DFT results

Formula & Symmetry & Theory & Volume [Å^3/atom] & measured \\
\hline
Pb3CdS4 & Pmm2 & r2SCAN & 25.6 & - \\
BaAu5Zn & I-4m2 & PBEsol & 20.1 & - \\
VO2 & Fm-3m & PET-OMat-S (machine-learned potential) & 9.2 & VO2 (P21/c): volume = 9.84 Å³/atom (diffraction) \\
Ba2PtSn6 & P-3m1 & r2SCAN+rVV10 & 28.3 & - \\
La2PdPt4Sb3 & P-4m2 & r2SCAN & 22.1 & - \\
Ba2BiFeS5 & Pnma & r2SCANh & 27.2 & volume = 26.52 Å³/atom (293 K, diffraction) \\
Mo3Se2S4 & P-6m2 & r2SCAN+rVV10 & 19.5 & - \\
YAg3P & P4mm & rSCAN & 19.7 & - \\